First-principles data

* Y2RuIrAl (space group No. 44): r2SCAN electronic DOS at the Fermi energy 0.47 per eV per atom
* Zr4I8Br3Cl (space group No. 8): HSE06+D3 average nearest-neighbor distance around Cl (CN = 2) 2.523 Å, average nearest-neighbor distance around Br (CN = 2) 2.669 Å
* La2Zn3Al5 (space group Ibam): r2SCAN elastic constant C44 57.1 GPa, elastic constant C55 64.3 GPa, elastic constant C66 64.5 GPa
* GdBiV2O8 (space group No. 119): HSE06 calculated energy gap 4.12 eV [experimental value: GdBiV2O8 (alloy, I41/amd): band gap 2.6 eV (diffuse reflectance)]
* Sc6In2O (space group No. 225): r2SCAN lightness in the CIE L*a*b* color space 77, a* -3, b* value 9, metric chroma C*ab 10
* Cu2HgSiS4 (space group Pmn21): HSE06 + SOC undoped thermopower S at 900 K with relaxation time inversely proportional to the DOS -908 μV K⁻¹
* PtIn6Ga2O8 (space group No. 225): r2SCAN mass per unit volume 7.58 g/cc, energy above the convex hull of competing phases -36 meV per atom, E_coh per atom 4.52 eV per atom
* PdPtSb (space group F-43m): HSE06 average volume per atom 19.6 A^3/atom
* Se2S (space group P21): r²SCAN+D3(BJ) directional harmonic mean hole mass ⟨1/mh*⟩⁻¹ 0.959 m₀
* Pt5Zn2Sn (space group No. 55): r2SCAN NN Pt–Zn separation 2.62 Å, NN Pt–Sn separation 2.68 Å
* TaS3 (space group No. 11): HSE06+D3(BJ) calculated energy gap 0.49 eV [experimental value: TaS3 (orthorhombic, C2221): band gap 0.14 eV (Peierls (CDW) gap, low-temperature state below 215 K, resistivity vs temperature)]
* FrRbAg2Te2 (space group P-3m1), at 3 GPa: HISS (remark: without LO-TO splitting) highest phonon wavenumber at q = 0 (without LO–TO splitting) 154 1/cm
* Sc2RuAg (space group No. 123): r2SCAN unscreened free-carrier plasma energy ħω_p 5.05 eV, unscreened plasma energy (minimum over polarisation directions) 4.19 eV, lowest-energy plasmon 11.61 eV, −Re(ε)/Im(ε) at a wavelength of 633 nm 0.09, solar-weighted absorptance of an optically thick sample 43 %, visible transmittance T_vis at a film thickness of 10 nm 35 %
* Mg3Ag7Ga2 (space group No. 139): r2SCAN lightness in the CIE L*a*b* color space 83, a* 2, b* value -1, metric chroma C*ab 2
* BaPbRhGe2 (space group No. 107): HSE06 C33 129.8 GPa, C44 30.15 GPa, Hill-averaged Poisson ratio 0.291, polycrystalline longitudinal sound velocity 3.881 km s⁻¹, transverse wave speed cT in a polycrystalline solid 2.106 km s⁻¹, θD from the mean sound velocity 244.1 K
* NiSi64 (space group No. 215), (100) face, terminated by 8 Si, with NiSi8 beneath, from the bulk band edges: HSE06 surface ionisation energy 5.00 eV
* Ba2YGaS5 (space group No. 36): r²SCAN+rVV10 bulk-to-shear modulus ratio 1.92, longitudinal elastic wave velocity (vl) 4.35 km s⁻¹, transverse elastic wave velocity vt 2.41 km s⁻¹, vm 2.69 km s⁻¹, Debye temp. 270 K, glass limit of κ_lat 0.58 W/(m K)
* Bi2MgPtO6 (space group No. 14): r2SCAN εs 27.0
* Zr3Bi (space group I-4): r2SCAN Zr-4d N(EF) per eV per Zr atom 0.68, Bi-6s N(EF) per eV per Bi atom 0.008, Bi-6p N(EF) per eV per Bi atom 0.080
* PbGe2O6 (space group No. 162): r²SCAN shifted to the HSE06 gap long-wavelength refractive index 2.20, electronic contribution to the dielectric constant 4.82, refractive index n (λ = 589 nm) 2.35, birefringence Δn at long wavelengths 0.045, birefringence Δn at 589 nm 0.039, photon energy at which the direct absorption coefficient reaches 1 μm⁻¹ 1.78 eV
* WNi9In2 (space group P4/mmm): r2SCAN electron occupation of the 5p subshell per indium atom 2.5, occupied In 5p band center relative to the Fermi level -4.13 eV
* Zr3PdAu2Al3 (space group No. 189): r2SCAN electron occupation of the 3p subshell per aluminum atom 2.5, occupied Al 3p band center relative to the Fermi level -3.14 eV
* HfZrRh2Sb2 (space group No. 160): r2SCAN one-dimensional rms displacement of Hf atoms at 298 K 0.061 Å, one-dimensional rms displacement of Zr atoms at 298 K 0.061 Å, one-dimensional rms displacement of Rh atoms at 298 K 0.063 Å, one-dimensional rms displacement of Sb atoms at 298 K 0.063 Å
* MgLaCu2 (space group P63/mmc): r²SCAN+SOC (remark: doubtful: it includes the strain energy of another functional's geometry) ΔEf -0.15 eV per atom
* Ba5Al5Ge (space group P-6m2): r2SCAN principal EFG component Vzz at the Ge site 0.90 ×10²¹ V/m², Ge-site field-gradient asymmetry parameter 0.00, Ge NQCC (absolute value) 4.28 MHz, highest ν_NQR(Ge) 0.714 MHz
* Rb2KGeBr5 (space group No. 36): r²SCAN+rVV10 E above hull 38 meV per atom, E_coh per atom 3.07 eV per atom, mass per unit volume 3.70 g/cc
* RbAu2PSe4 (space group No. 23), +2.25% (001) biaxial strain: r2SCAN calculated energy gap 1.50 eV
* Ti6TeS14 (space group R-3): HSE06+D3 calculated energy gap 1.06 eV
* Al2GeCl8 (space group C2/m): HSE06 calculated minimum direct band gap 4.99 eV, calculated SOC-corrected band gap 4.69 eV
* CoAl6 (space group No. 63): r2SCAN unscreened free-carrier plasma energy ħω_p 4.82 eV, unscreened plasma energy (minimum over polarisation directions) 4.55 eV, lowest-energy plasmon 17.37 eV, −Re(ε)/Im(ε) at a wavelength of 633 nm 0.37, solar-weighted absorptance of an optically thick sample 30 %, visible transmittance T_vis at a film thickness of 10 nm 12 %
* TiMo2 (space group No. 139): r2SCAN reflectivity (450 nm) 61 %, reflectivity (550 nm) 59 %, reflectivity (633 nm) 61 %, reflectivity (650 nm) 61 %
* NaEuGeO4 (space group No. 62): r2SCAN principal EFG component Vzz at the Na site 1.05 ×10²¹ V/m², Na-site field-gradient asymmetry parameter 0.18, Na NQCC (absolute value) 2.63 MHz, highest ν_NQR(Na) 1.32 MHz, principal EFG component Vzz at the Ge site -5.10 ×10²¹ V/m², Ge-site field-gradient asymmetry parameter 0.97